## AgNi2AsO6 [R3]
r2SCAN+U results
hull distance: 107 meV per atom
density: 6.36 g/cm3

## AuAlZn [P4/mmm], SL with (m, n) = (2, 2)
SevenNet-0 (machine-learned potential) results
cell volume per atom: 19 A^3/atom

## cubic zirconium(IV) nitride
DFT (LDA) results
cell volume per atom: 11 A^3/atom
expt.: volume 10.94 Å³/atom (diffraction)

## CmTiO3 [Pnma]
r2SCAN+U results
Cm local moment mCm: 6.34 Bohr magnetons
local magnetic moment on Ti: -0.65 Bohr magnetons

## Tl₂Fe(SeO₃)₂ [C2/m]
hybrid DFT (HSE06) results
maximum absolute local magnetic moment on Fe (atomic-sphere integration): 3.53 Bohr magnetons

## YScMgRu [P4mm]
DFT (r2SCAN) results
mean Y Bader volume: 18.1 Å3
mean Sc Bader volume: 13.1 Å3
mean Mg Bader volume: 25.8 Å3
mean Ru Bader volume: 31.7 Å3

## IrSn2 [Fm-3m]
vdW-DF2 results
lattice constant a: 6.670 Å
expt.: a = 6.34 Å (cF12)

## BaSrMgWO6 [F-43m], electrons
r2SCAN + spin-orbit coupling results
maximum PF/τ at 300 K: 23 ×10¹⁰ W/(m K² s)
maximum PF/τ at 600 K: 49 ×10¹⁰ W/(m K² s)
maximum PF/τ at 900 K: 57 ×10¹⁰ W/(m K² s)

## La₆FeCu₂ [P2₁/c]
DFT (r2SCAN) results
La 5d PDOS per atom integrated over occupied states: 2.3
barycentre of the filled part of the La 5d band referenced to the Fermi energy: -1.35 eV
La 4f PDOS per atom integrated over occupied states: 0.2
barycentre of the filled part of the La 4f band referenced to the Fermi energy: -1.18 eV
Fe 3d PDOS per atom integrated over occupied states: 7.0
barycentre of the filled part of the Fe 3d band referenced to the Fermi energy: -1.56 eV

## BaAu₂S₂ [I4₁/amd]
hybrid DFT (HSE06) results
calculated bandgap energy: 2.5 eV
expt.: optical gap 2.49 eV (at an unstated temperature)

## CuSbTe₃ [P2₁/m]
r2SCAN+rVV10 results
interband part of Im ε(ω) at a photon energy of 0.5 eV: 39
interband part of Im ε(ω) at a photon energy of 0.75 eV: 28
interband part of Im ε(ω) at a photon energy of 1 eV: 26
interband part of Im ε(ω) at a photon energy of 1.25 eV: 20
interband part of Im ε(ω) at a photon energy of 1.5 eV: 19
interband part of Im ε(ω) at a photon energy of 2 eV: 21

## CsScW2O8 [P-3m1], (0001) surface
DFT (r2SCAN) results
E_surf: 0.2 J/m²

## Sr₃Ta₄O₁₂ [Im-3]
DFT (r2SCAN) results
calculated energy gap including spin-orbit interaction: 0.00 eV

## cubic titanium tetrabromide
DFT (r2SCAN) results
ΔEf: -1.4 eV/atom
expt.: formation enthalpy -618 kJ/mol (298.15 K)

## (100) InGa₂As₂Sb surface [Imm2], film thickness 4.2 Å
DFT (PBEsol) results
surface ionisation energy: 5.1 eV

## GaPSe₄ [I-4]
r2SCAN+rVV10 results
electron effective mass for density of states calculations: 0.67 mₑ
Nc at 300 K: 1.4e+19 cm⁻³
energy separation between the two lowest conduction bands: 1.00 eV
effective mass (holes): 0.79 mₑ
m*_DOS,h: 1.3 mₑ
effective density of states in the valence band at 300 K: 3.5e+19 cm⁻³